Computed values

Cr4AlB6 in Cmmm was studied in r2SCAN, where its magnetization equals 0.34 T and its spin polarisation P(E_F) equals 45 %.
In experiments on ZnS (F-43m), the bulk modulus is 76.9 GPa (zincblende, experimental value quoted from literature). Within r2SCAN, zinc blende ZnS in F4̄3m, #216 is found to have a B_0 of 79 GPa.